First-principles data

formula  space group  system  theory  remark  result  experimental value
Ti3Zn6Si2Ge  C2/m  -  r2SCAN  -  V/N 14.2 Å3/atom  -
boron carbide  Cm, #8  -  r²SCAN+rVV10  -  V/N 7.2 Å3/atom  -
K2RbAsCl6  R3, #146  -  HSE06  -  calculated minimum direct energy gap 4.59 eV; calculated band gap in the presence of spin-orbit coupling 4.48 eV  -
ZrHf2Sb  Cmcm, #63  -  r2SCAN  -  mean atoms-in-molecules (AIM) basin volume for Hf 19.6 Å3; mean atoms-in-molecules (AIM) basin volume for Zr 18.4 Å3; mean atoms-in-molecules (AIM) basin volume for Sb 32.6 Å3  -
GdInO3  P63cm  (11-20) surface, ending in O over 2 O, 3 In, 2 O, O and Gd6O6, from the bulk band edges  HSE06  -  surface ionization potential 6.58 eV  -
NaZnP  P63/mmc  -  mTASK  -  calculated direct gap Eg,dir 3.021 eV  -
In3AlP4  P-43m  (100) surface, ending in half a plane of In over 2 P, from the bulk band edges  HSE06  -  E_vac − E_CBM 3.21 eV  -
CuAu-ordered Ga0.5Al0.5N  -  O on the N site (O_N), in the growth limit that most favours this defect  r²SCAN with HSE06 band edges  further charges may be stable  energy of formation for net charge +1 with the electron chemical potential at the VBM -1.79 eV; energy of formation for net charge -1 with the electron chemical potential at the VBM 6.60 eV  -
Sc4CuAgGa6  Fmm2  -  BEEF-vdW  doubtful: the cell and its end members may not have kept one structure  mixing energy relative to Sc2CuGa3 and Sc2AgGa3 in the Pmm2 structure 3.501 meV per atom  -
InNaSi2O6 clinopyroxene  -  -  r²SCAN+SOC  -  magnitude of the valence-band spin splitting 0.00 meV; k-linear spin-splitting coefficient of the valence band 0.00 eV Å; spin splitting ΔCB 0.00 meV; conduction band spin splitting parameter αc 0.00 eV Å  -
AuPtMo  Cmmm, #65  -  BEEF-vdW  -  calculated electronic band gap 0.00 eV  -
ZrCoIn  P-62m  -  r2SCAN  -  unscreened Drude ħω_p 2.02 eV; minimum unscreened ħω_p over polarizations 1.64 eV; ħω of the lowest plasmon 14.22 eV; fraction of incident sunlight absorbed by an opaque specimen 46 %; luminous transmittance of a 10 nm thick film 16 %; energy width ΔE of the hyperbolic window 0.00 eV  -
PbGe9Si2  P3m1, #156  -  PBEsol  without LO-TO splitting  maximum zone-center phonon frequency (no LO-TO splitting) 373 1/cm  -
NiCuSr2N2  Pmmm, #47  -  r2SCAN  -  formation energy -0.58 eV/atom  -
nickel cobalt pyrophosphate  C2, #5  -  r²SCAN+U and HSE06  signs depend on the cell's orientation  piezoelectric constant d34 -3.1 pC/N; piezoelectric constant d36 -18.7 pC/N  -
CaPd3P  Aea2  -  r2SCAN  -  P-site Vzz -2.64 ×10²¹ V/m²; quadrupole asymmetry parameter for phosphorus 0.68  -
ε-FeSi-type nickel monosilicide  -  -  r2SCAN  -  ħω_p 2.88 eV; square root of the mean-square Fermi velocity 3.52 ×10⁵ m/s; product of resistivity and mean free path 21.8 ×10⁻¹⁶ Ω m²  NiSi (Pnma): plasma energy 3.8 eV (Drude fit to optical constants)
ZrO2  P42/nmc  interstitial Cu, in the growth that favours it most  r²SCAN with HSE06 band edges  further charges may be stable  defect formation enthalpy with the Fermi energy at midgap 2.88 eV  -
B19 IrMo  -  -  PBEsol+DMFT  -  largest screened d-shell local moment in the paramagnetic phase 0.099 μB; largest instantaneous d-electron local moment 1.764 μB; quasiparticle mass enhancement 1.074  -
MgY2F8  C2/m, #12  -  r2SCAN  -  B/G ratio 2.27; longitudinal acoustic velocity 6.07 km/s; transverse sound velocity 3.20 km/s; Debye velocity 3.57 km/s; θ_Debye 454 K; κL,min 1.3 W m-1 K-1  -
GdCo4B  P6/mmm  -  r2SCAN  -  net spin moment 0.42 μB/atom  saturation moment per atom 0.555 μB (extraction magnetometry at low temperature)
Y4PtAsS2  P2/m  -  r2SCAN  -  real part ε1 of the complex permittivity for 633 nm light 4.8; imaginary part of the relative permittivity at 633 nm 4.1  -
Sn2K2CsBr7  Imm2, #44  -  r²SCAN+rVV10  -  average Bader charge of Cs 0.89 e; average Bader charge of K 0.83 e; average Bader charge of Sn 1.15 e; average Bader charge of Br -0.69 e  -
argyrodite Li6O5PCl  -  holes  r²SCAN+SOC  The holes are so heavy that they may hop rather than move in bands, which the calculation assumes  S at carrier concentration 1e+18 cm⁻³ and T = 600 K 960 μV/K; S at carrier concentration 1e+19 cm⁻³ and T = 600 K 762 μV/K; S at carrier concentration 1e+20 cm⁻³ and T = 600 K 564 μV/K; S at carrier concentration 1e+21 cm⁻³ and T = 600 K 366 μV/K  -